Simulation summary

NbMn$_2$Pd$_9$ in P4/mmm, #123 was studied in r²SCAN, where its atomic volume equals 15.0 Å3/atom.
Within PBEsol, a tantalum substitutional on lead (TaPb) in tetragonal PTO in P4mm, #99 (substitution level 1/8) (remark: doubtful) is found to have a total spin moment m$_s$ of the cell of 0.097 μB and a maximum site-projected spin moment of 0.009 μB.
Within r2SCAN+rVV10, ordered Ga$_{0.25}$Al$_{0.75}$Sb in P-43m, #215 is found to have a per-axis rms displacement of Ga atoms from equilibrium at 0 K of 0.045 Å, a per-axis rms displacement of Al atoms from equilibrium at 0 K of 0.054 Å and a per-axis rms displacement of Sb atoms from equilibrium at 0 K of 0.039 Å.
Within r²SCAN, Y2Au4Zn in C2/m is found to have an unscreened intraband plasma energy of 4.08 eV, a smallest eigenvalue of the unscreened plasma frequency tensor of 3.14 eV, a first (lowest) plasmon energy of 11.36 eV, a −Re(ε)/Im(ε) at a wavelength of 633 nm of 0.03, a solar absorptivity of the opaque material of 43 % and a daylight transmittance of a 10 nm film of 28 %.
A thin film exposing the (100) face of Ti$_2$MoAl$_3$ (around 8 Å in thickness, indices relative to the ordered structure's axes, outermost Al exchanged for Ge) was studied in LDA, where its vacuum work function equals 3.86 eV.
Within HSE06 + SOC, holes in the valence band of SZO in Cmcm, #63 is found to have a maximum S²σ/τ at 300 K of 15 ×10¹⁰ W/(m K² s) and a maximum S²σ/τ at 600 K of 38 ×10¹⁰ W/(m K² s).
MnInSn2Se5 in Cmc21 was studied in r2SCAN+rVV10, where its stiffness matrix element C$_{11}$ equals 78.6 GPa, its stiffness matrix element C$_{12}$ equals 15.1 GPa, its stiffness matrix element C$_{13}$ equals 23.5 GPa, its stiffness matrix element C$_{22}$ equals 26.8 GPa, its stiffness matrix element C$_{23}$ equals 11.8 GPa and its stiffness matrix element C$_{33}$ equals 35.7 GPa.
Within HSE06, a random substitutional alloy of GeS$_{0.25}$Se$_{0.75}$ in Pnma, #62 is found to have a calculated band gap including spin-orbit coupling of 1.41 eV and a calculated bandgap bowing coefficient b of 0.04 eV. When GeS0.25Se0.75 (alloy, Pnma) is measured, the band gap is 1.27 eV (nanostructure, diffuse reflectance).
Within LDA, TiAuIn in F-43m, #216 is found to have an E$_f$ of -0.38 eV/atom.
Within r²SCAN, A15 Nb$_3$Ir is found to have a net spin moment of 0.00 μB/atom.
PtTeS on PtS2 was studied in r2SCAN+rVV10 with HSE06 band edges, where its CBM of PtTeS relative to PtS$_2$ equals -0.919 eV.
Within r²SCAN, Li3CdSbO5 in P-1 is found to have a G of 49 GPa and a tensile modulus of 124 GPa.
Cl on S's site in Ag10Si3S11 in P-1 (site 2i at 0.47 0.5 0.16) was studied in HSE06, where its (+/-) transition level above the valence band equals 1.73 eV and its (+/-) transition level below the conduction band equals 0.28 eV.
Within r2SCAN+rVV10 with dielectric-dependent hybrid r2SCAN band edges, AgInTe$_2$ (110)/CdZnTe$_2$ (100) [zincblende (110)] (remark: not checked against measurements) is found to have a VBM of AgInTe$_2$ relative to CdZnTe$_2$ of 0.28 eV and a CBM of AgInTe$_2$ relative to CdZnTe$_2$ of -0.61 eV.
Within r²SCAN, a random substitutional alloy of Ti$_{2.5}$Sc$_{2.5}$Si$_3$ in P6$_3$/mcm, #193 is found to have an alloy mixing energy E$_{mix}$ of 70.4 meV per atom, a solid-solution interaction parameter W of 0.451 eV per shared site, a volumetric mass density of 3.78 g/cm3 and a volume expansion relative to Vegard's rule of -0.3 %.
CaZrRh in P4/nmm, #129 was studied in r²SCAN, where its zirconium 4d occupation number per atom equals 3.1, its Zr 4d-band center vs. E$_F$ (occupied states) equals -2.23 eV, its rhodium 4d occupation number per atom equals 8.5 and its Rh 4d-band center vs. E$_F$ (occupied states) equals -2.82 eV.
A sulfur substitutional on nitrogen (SN) in melt-quenched amorphous Si$_2$N$_2$O (mean of the individual site values) was studied in HSE06 (remark: this method failed its lab check in oxides; a learned potential made the glass; only 1 of 6 sites gave a value), where its effective Hubbard U in charge state +1 equals 2.86 eV.
TaBe in Cmcm, #63 was studied in r²SCAN, where its DOS(E$_F$) (with SOC) equals 0.61 per eV per atom and its E$_{coh}$ (SOC) equals 5.87 eV/atom.
Within r²SCAN, SrPtSbO6 in P312 is found to have a Curie temp. of 141 K, a mean-field estimate of the ordering temperature of 203 K, an asymptotic Curie temperature of 203 K and a width of the magnon spectrum of 170 meV.
Within r2SCAN+U, dicalcium ferrite in Fmmm, #69 is found to have an average QTAIM atomic volume of Ca of 11.7 Å³, an average QTAIM atomic volume of Fe of 8.7 Å³ and an average QTAIM atomic volume of O of 14.4 Å³.
Within r2SCAN+rVV10, Ba3Au2Bi2 in C2/m is found to have a D(E$_F$) of 0.48 per eV per atom.
Within r²SCAN, Zr$_4$ZnGeC$_2$ in P-6m2, #187 is found to have a maximum ρλ over the transport axes of 90.8 ×10⁻¹⁶ Ω m².
Within HSE06, ordered Sr$_{0.5}$Ca$_{0.5}$TiO$_3$ in Imm2, #44 is found to have a lowest zone-center optical phonon frequency (negative if imaginary) of -80.69 cm⁻¹.
Within HSE06, Mo$_2$SiSe$_2$S$_4$ in P2$_1$/m, #11 is found to have a calculated lowest direct bandgap of 0.89 eV.
Pt$_5$Zn$_2$Ga in Pbam, #55 was studied in r²SCAN, where its unscreened intraband plasma energy equals 3.87 eV, its smallest eigenvalue of the unscreened plasma frequency tensor equals 3.54 eV, its −Re(ε)/Im(ε) at a wavelength of 633 nm equals 0.49, its solar absorptivity of the opaque material equals 35 %, its daylight transmittance of a 10 nm film equals 18 % and its energy width ΔE of the hyperbolic window equals 0.00 eV.
Within r²SCAN, U$_2$Co$_3$Al in P6$_3$/mmc, #194 is found to have a plasma energy ħω_p of 2.47 eV, a Fermi velocity v$_F$ (rms) of 1.87 ×10⁵ m/s, a figure of merit ρ$_{0λ}$ of 17.3 ×10⁻¹⁶ Ω m², a min. plasma freq. of 1.58 eV, a largest principal plasma frequency of 3.66 eV and an electrical resistivity times electron mean free path (ρ·λ) for transport along the best axis of 9.04 ×10⁻¹⁶ Ω m².
Within HSE06, Ca$_2$AlSbO$_6$ in P2$_1$/c, #14 is found to have a calculated lowest direct bandgap of 5.24 eV, a calculated band gap including spin-orbit coupling of 5.15 eV and a calculated minimum vertical band gap in the presence of SOC of 5.25 eV.
Within MS-B86bl, Co$_3$NiSi$_8$ in Pm-3m, #221 (biaxially strained by +4.5% in the (110) plane) is found to have a DOS near E$_F$ (about ±0.4 eV) of 0.298 states/eV per atom, an elastic strain energy of 39.72 meV per atom and an average in-plane stress (tensile positive) of 9.928 GPa.
Ca$_5$In$_2$Sn in I4/mcm, #140 was studied in r²SCAN, where its shortest In–In bond length equals 2.84 Å, its minimum Ca–In interatomic distance equals 3.21 Å and its minimum Ca–Sn interatomic distance equals 3.47 Å.
Within r2SCAN with HSE06 band edges, a barium substitutional on potassium (BaK) in K$_2$LiAlH$_6$ in R-3m, #166 (6c site (0, 0, 0.13)) is found to have a (+/0) donor level above the valence band of 3.59 eV and a (+/0) donor level below the conduction band of 0.10 eV.
Within r²SCAN, GdO$_2$ in C2/m, #12 is found to have a net spin moment of 0.00 μB/atom.
Within r2SCAN+rVV10, a cubic NbN (100)/Mo$_5$Si$_3$ (100) stack is found to have a work of separation of 2.98 J/m^2, a minimum interfacial distance of 2.20 Å and a contact potential difference Φ(NbN) − Φ(Mo$_5$Si$_3$) of -1.08 eV.